Computed values

Q: What does r²SCAN give for CoAl<sub>6</sub>Si<sub>2</sub> (#189)?
A: The permittivity at 633 nm (ε1) is 8.2 and the permittivity at 633 nm (ε2) is 43.

Q: What does r²SCAN give for YCo<sub>2</sub>Ga (#166)?
A: The mean Bader charge (Y) is 1.65 e, the mean Bader charge (Co) is -0.63 e and the mean Bader charge (Ga) is -0.39 e.

Task: estimate the r²SCAN result for Sc<sub>7</sub>Pt<sub>3</sub> (#186).
Answer: volume 22 Å³/atom

Q: What does r²SCAN with HSE06 band edges give for S on F's site in Ba2Ti4O9F2 (C2/m) (remark: further charges may be stable)?
A: The emission width at 300 K (hole capture at charge -1) is 0.60 eV.

Task: estimate the HSE06 result for N at the Te position in stannite Cu<sub>2</sub>ZnSiTe<sub>4</sub> (#121).
Answer: transition level above valence band (0/-1) 0.04 eV and transition level below conduction band (0/-1) 1.10 eV

Task: estimate the r²SCAN+U result for MnVO<sub>4</sub> (#15).
Answer: energy of formation -2.2 eV/atom

Task: estimate the r²SCAN result for CsNaU<sub>2</sub>O<sub>7</sub> (#123).
Answer: field gradient Vzz (Cs) 3.51 ×10²¹ V/m², field gradient's asymmetry (Cs) 0.00, quadrupole coupling size (Cs) 0.291 MHz, highest NQR line (Cs) 0.062 MHz, field gradient Vzz (Na) -0.177 ×10²¹ V/m² and field gradient's asymmetry (Na) 0.00

Q: What does r²SCAN give for Cs<sub>3</sub>Sb<sub>2</sub>(NO<sub>3</sub>)<sub>3</sub>F<sub>6</sub> (#15)?
A: The nearest neighbours (N–O) is 1.24 Å, the nearest neighbours (Sb–F) is 1.97 Å, the nearest neighbours (Cs–O) is 3.06 Å and the nearest neighbours (Cs–F) is 3.09 Å.

Task: estimate the r²SCAN result for YAl<sub>3</sub>O<sub>6</sub> (#15).
Answer: electron Frohlich coupling 2.10, electron polaron binding 166 meV, electron polaron mass 0.78 m_e, hole Frohlich coupling 5.61 and mean longitudinal polar phonon 77 meV

Task: estimate the r²SCAN result for Ca2MgZn (Cmcm).
Answer: elastic constant (C11) 63.6 GPa, elastic constant (C12) 19.1 GPa, elastic constant (C13) 11.3 GPa, elastic constant (C22) 62.4 GPa, elastic constant (C23) 20.0 GPa and elastic constant (C33) 53.6 GPa

Task: estimate the HSE06 result for potassium hexafluorobismuthate(V) (#148).
Answer: mean electron mass 1.09 m_e

Task: estimate the r²SCAN result for Sr<sub>2</sub>NiPd<sub>3</sub>Ga<sub>4</sub> (#115).
Answer: states at the Fermi level per eV per atom of its element (Sr 4d) 0.40, states at the Fermi level per eV per atom of its element (Ni 3d) 0.72, states at the Fermi level per eV per atom of its element (Pd 4d) 0.23, states at the Fermi level per eV per atom of its element (Ga 4s) 0.070 and states at the Fermi level per eV per atom of its element (Ga 4p) 0.53

Task: estimate the r²SCAN result for AlRhF6 (Fm-3m).
Answer: density 3.79 g/cm³, energy above competing phases 104 meV/atom and cohesive energy 4.52 eV/atom

Q: What does r²SCAN with HSE06 band edges give for a Na antisite on the Ti site in CsNaTiO<sub>3</sub> (#63) (growth conditions most conducive to defect formation) (remark: further charges may be stable)?
A: The formation energy with Fermi level in mid gap is 1.99 eV.

Task: estimate the r²SCAN with HSE06 band edges result for Ni at the Zr position in Sr<sub>2</sub>Zr<sub>3</sub>O<sub>8</sub> (#12) (site multiplicity 4, Wyckoff letter h, frac. coords 0 0.26 0.5) (remark: further charges may be stable).
Answer: transition level above valence band (-1/-2) 2.54 eV, transition level below conduction band (-1/-2) 2.97 eV, transition level above valence band (-2/-3) 5.05 eV, transition level below conduction band (-2/-3) 0.46 eV and transition level above valence band (-3/-4) 5.47 eV

Task: estimate the r²SCAN+rVV10 result for Sr3Bi4O9 (P21/m).
Answer: volume 18 Å³/atom

Task: estimate the PBEsol result for Zn at the Al position in LaCo<sub>4</sub>Al (#187) (1 in every 6 substituted).
Answer: density of states within about 0.4 eV of the Fermi level 1.183 states/eV per atom, spin polarisation near the Fermi level -54.83 %, net spin moment of the cell 24.08 μB and largest spin moment on one atom 1.397 μB

Task: estimate the HSE06 result for rhombohedral Al<sub>4</sub>C<sub>3</sub> (remark: without LO-TO splitting).
Answer: top optical phonon 891 cm-1
In experiments on it, the highest zone-centre phonon is 864 cm⁻¹ (the highest of six Raman-active modes, at room temperature, by Raman spectroscopy, on a powder).

Q: What does r²SCAN give for CaAu (#63)?
A: The field gradient Vzz (Ca) is -0.32 ×10²¹ V/m², the field gradient's asymmetry (Ca) is 0.97, the quadrupole coupling size (Ca) is 0.315 MHz and the highest NQR line (Ca) is 0.061 MHz.

Task: estimate the r²SCAN result for Ba<sub>2</sub>Pd<sub>6</sub>BiAs (#166).
Answer: states at the Fermi level 0.53 per eV per atom

Task: estimate the r²SCAN+SOC result for Ag2HgSnTe2S2 (C2) (remark: The undoped crystal's own electrons and holes change the coefficient by 10 μV/K or more up to 10¹⁸ per cm³ at 300 K, up to 10¹⁹ at 600 K and up to 10²⁰ at 900 K, and the second set's often at heavier doping and lower temperature too. Those values, of which some even have their sign reversed, hang on the gap, and on giving electrons and holes the same relaxation time. r2SCAN usually makes a gap too narrow. HSE06 gives these bands a gap of 0.58 eV).
Answer: undoped carriers of each sign (300 K) 9.8e+16 per cm³, undoped carriers of each sign (600 K) 1.9e+18 per cm³ and undoped carriers of each sign (900 K) 7.8e+18 per cm³

Q: What does r²SCAN give for Ca3Mg7Ag4 (C2/m)?
A: The bulk modulus is 42 GPa.

Q: What does r²SCAN+rVV10 give for InTe<sub>3</sub> (#63)?
A: The states at the Fermi level per eV per atom of its element (In 5s) is 0.11, the states at the Fermi level per eV per atom of its element (In 5p) is 0.080, the states at the Fermi level per eV per atom of its element (Te 5s) is 0.021 and the states at the Fermi level per eV per atom of its element (Te 5p) is 0.36.

Q: What does r²SCAN+rVV10 with HSE06 band edges give for HfS<sub>2</sub> monolayer in contact with W (100) (remark: this method failed a lab check: a barrier's change between two contacts, against spectra)?
A: The electron barrier is 0.409 eV and the hole barrier is 1.645 eV.

Task: estimate the r²SCAN result for Ti3Rh6Al (P21/m).
Answer: states at the Fermi level 0.55 per eV per atom

Q: What does r²SCAN give for TaRuIrPt (#47)?
A: The unscreened plasma energy of free electrons is 5.34 eV, the least unscreened plasma energy over polarisations is 4.83 eV, the lowest plasmon is 14.21 eV, the sunlight absorbed by an opaque piece is 41 %, the daylight through a 10 nm film is 9 % and the width of hyperbolic range is 0.00 eV.

Q: What does r²SCAN give for ZrCoNi2 (P4/mmm)?
A: The magnetisation is 0.17 T and the spin polarisation at Fermi level is -87 %.

Q: What does r²SCAN give for TlBiF<sub>6</sub> (#163)?
A: The mean electron mass is 0.95 m_e.

Task: estimate the r²SCAN result for Ti<sub>3</sub>Co<sub>2</sub>Sn<sub>3</sub> (#189).
Answer: colour CIELAB (L*) 77, colour CIELAB (a*) 0.00, colour CIELAB (b*) 0.00 and colour CIELAB (C*) 0.00

Task: estimate the r²SCAN+rVV10 result for SrAs (#189) (evaluated at temperature T = 300 K).
Answer: cubic forces at classical thermal displacements percent of harmonic 21, four phonon percent of heat carrying phonons scattering 7 and tunnelling percent of conductivity 5

Task: estimate the TM result for Pt at the Co position (next to 6 Sc and 3 Zn) in ScCoZn (#157) (1 in every 9 substituted) (remark: doubtful: it includes the strain energy of another functional's geometry).
Answer: substitution energy -1.7 eV

Task: estimate the HSE06 result for Ga<sub>3</sub>OCl<sub>5</sub> (#2).
Answer: theoretical least direct gap 4.86 eV